- Gd2GeO8W in I-4: r2SCAN meta-GGA net magnetic moment 0.0 μB per atom
- Cr2NiRh in Pmmn: r2SCAN meta-GGA resistivity times mean free path along worst axis 15.1 ×10⁻¹⁶ Ω m²
- Sr5Ca2 in C2/m, Ba substituting for Ca, 1 in 8: r2SCAN meta-GGA substitution energy 0.0 eV
- AlNiTa2 in P4mm: r2SCAN meta-GGA shear modulus 64.1 GPa, Young's modulus 173 GPa, Poisson ratio 0.35, density 12.3 g/cm³, hydrostatic bulk modulus 193 GPa, universal anisotropy index 1.2
- diamond (carbon), substitutional Ag impurity: DD-RSH-CAM transition level above valence band (+2/+1) 0.60 eV, transition level below conduction band (+2/+1) 4.97 eV, transition level above valence band (-1/-2) 4.63 eV, transition level below conduction band (-1/-2) 0.94 eV
- MnFe2Ni3 in P4/nmm, (100) surface, 3.5 Å film: r2SCAN meta-GGA net magnetic moment 2.1 μB per atom
- AlHfZr6 in P4/mmm: r2SCAN meta-GGA nearest neighbours (Zr–Al) 3.08 Å, nearest neighbours (Zr–Zr) 3.12 Å, nearest neighbours (Hf–Zr) 3.16 Å
- chalcopyrite silver gallium selenide in I-42d, ε_[110] = +2.4%, uniaxial: HSE06 hybrid DFT calculated smallest direct gap 1.386 eV, energy relative to the unstrained cell 2.384 meV/atom, uniaxial stress, positive in tension 1.256 GPa [expt.: unstrained AgGaSe2 (I-42d): band gap 1.7 eV (optical absorption edge)]
- Ag3NbS4 in P-43m, S self-interstitial, Δμ at the growth limit of lowest defect ΔHf: r2SCAN+rVV10 with HSE06 band edges (remark: further charges may be stable) formation energy with Fermi level in mid gap 1.29 eV
- monolayer Sb2Te2Se stacked on monolayer MoS2: HSE06 with r2SCAN's spin-orbit shift calculated lower sheet's gap 2.074 eV, calculated upper sheet's gap 0.762 eV
- N7P3Sc2 in P-421m, for T = 600 K: r2SCAN meta-GGA lattice thermal conductivity within one 100 nm grain (a) 4.0 W/(m K), lattice thermal conductivity within one 100 nm grain (b) 4.0 W/(m K), lattice thermal conductivity within one 100 nm grain (c) 3.2 W/(m K)
- 3R-molybdenum ditelluride: r2SCAN+rVV10 and r2SCAN (remark: signs depend on the cell's orientation) piezoelectric strain coefficient (d15) 0.4 pC/N, piezoelectric strain coefficient (d22) -6.5 pC/N, piezoelectric strain coefficient (d31) -0.3 pC/N, piezoelectric strain coefficient (d33) 3.2 pC/N
- GeRu2Ta in I4/mmm: r2SCAN meta-GGA site moments (Ru) 0.45 μB
- MoO8V2 in Cmm2: r2SCAN+SOC (remark: The undoped crystal's own electrons and holes change the coefficient by 10 μV/K or more up to 10¹⁸ per cm³ at 900 K, and the second set's often at heavier doping and lower temperature too. Those values hang on the gap, and on giving electrons and holes the same relaxation time. r2SCAN usually makes a gap too narrow. HSE06 gives these bands a gap of 2.12 eV) undoped conductivity over relaxation time (a, 600 K) 0.00026 ×10¹⁸ per Ω m s, undoped conductivity over relaxation time (a, 900 K) 0.019 ×10¹⁸ per Ω m s, undoped conductivity over relaxation time (b, 600 K) 2e-05 ×10¹⁸ per Ω m s, undoped conductivity over relaxation time (b, 900 K) 0.00093 ×10¹⁸ per Ω m s, undoped conductivity over relaxation time (c, 600 K) 0.00014 ×10¹⁸ per Ω m s, undoped conductivity over relaxation time (c, 900 K) 0.0099 ×10¹⁸ per Ω m s
- NbSnTi2 in Ama2: r2SCAN meta-GGA states at Fermi level with spin-orbit coupling 1.09 per eV per atom
- CsCu5Se3(101) surface in Pmma, Cu termination above Se: r2SCAN meta-GGA surface energy 0.3 J/m²
- InLiMo3O8 in P3m1: r2SCAN+U rms displacement at 298 K (Li, c) 0.077 Å, rms displacement at 298 K (Li, perpendicular to c) 0.106 Å, rms displacement at 298 K (In, c) 0.056 Å, rms displacement at 298 K (In, perpendicular to c) 0.061 Å, rms displacement at 298 K (Mo, c) 0.055 Å, rms displacement at 298 K (Mo, perpendicular to c) 0.050 Å
- Rb4CoH6 in Im-3m: r2SCAN meta-GGA absorption of a small sphere in water (400 to 700 nm) 2.8 μm²/μm³, absorption of a small sphere in water (700 to 1350 nm) 16 μm²/μm³
- Al3Cu(11-20) surface in R-3m, 7.0 Å thick: HSE06 hybrid DFT density of states within about 0.2 eV of the Fermi level 0.273 states/eV per atom
- AlCuTi in Amm2: r2SCAN meta-GGA nearest neighbours (Cu–Cu) 2.39 Å, nearest neighbours (Cu–Al) 2.42 Å, nearest neighbours (Ti–Cu) 2.84 Å
- crystalline Ag3Pt gate on ZrO2, interfacial oxygen 4.5 nm⁻²: r2SCAN meta-GGA (remark: a learned potential made the glass; this method failed its lab check) effective work function 5.859 eV
- GaNb2Pd8 in Immm: r2SCAN meta-GGA volume 16 Å³ per atom
- hexagonal Co(0001)/V(110), lattice match 2: r2SCAN+rVV10 work of separation 5.34 J/m², shortest distance across 2.30 Å, contact potential 0.148 eV
- Cu2Sn4Sr3 in C2/m: r2SCAN meta-GGA field gradient Vzz (Cu) 3.43 ×10²¹ V/m², field gradient's asymmetry (Cu) 0.19, quadrupole coupling size (Cu) 18.2 MHz, highest NQR line (Cu) 9.17 MHz
- CuK2NbSe4 in Fddd: r2SCAN+rVV10 mean phonon frequency (K) 92 cm-1, mean phonon frequency (Cu) 134 cm-1, mean phonon frequency (Nb) 229 cm-1, mean phonon frequency (Se) 135 cm-1
- AgGaS3Zn in Cm, p-type transport: r2SCAN+SOC highest power factor over relaxation time (300 K) 13 ×10¹⁰ W/(m K² s), highest power factor over relaxation time (600 K) 25 ×10¹⁰ W/(m K² s), highest power factor over relaxation time (900 K) 33 ×10¹⁰ W/(m K² s)
- Co4Ge2Ni in R-3m, (0001) in-plane biaxial strain of -0.75%: HISS calculated band gap 0.0 eV
- AlRuTi6 in C2/m: r2SCAN meta-GGA interband ε2 (0.5 eV) 72, interband ε2 (0.75 eV) 58, interband ε2 (1 eV) 42, interband ε2 (1.25 eV) 32, interband ε2 (1.5 eV) 29, interband ε2 (2 eV) 26
- Mg3O4Zn in Pmmm: r2SCAN meta-GGA highest polar longitudinal frequency 687 cm-1
- Ba3Sc4O9 in R-3m, Sm on Sc's site, site 6c at 0 0 0.16, in the growth that favours it most: r2SCAN with HSE06 band edges (remark: further charges may be stable) formation energy with Fermi level at valence band top (charge -1) 5.05 eV
- LiSbN2 in R-3m, (0001) surface: r2SCAN meta-GGA surface ionization energy 3.6 eV
- AlLa3Se7V in P63, for T = 300 K: r2SCAN+rVV10 median free path (heat carriers) 30 nm, median speed (heat carriers) 1.8 km/s, median lifetime (heat carriers) 15 ps